Experimentally, AuCu3 (Pm-3m) has a volume of 13.08 Å³/atom (diffraction). With DFT (PBEsol), we obtain for L12 AuCu3 (Pm-3m) an average volume per atom of 13 Å^3/atom.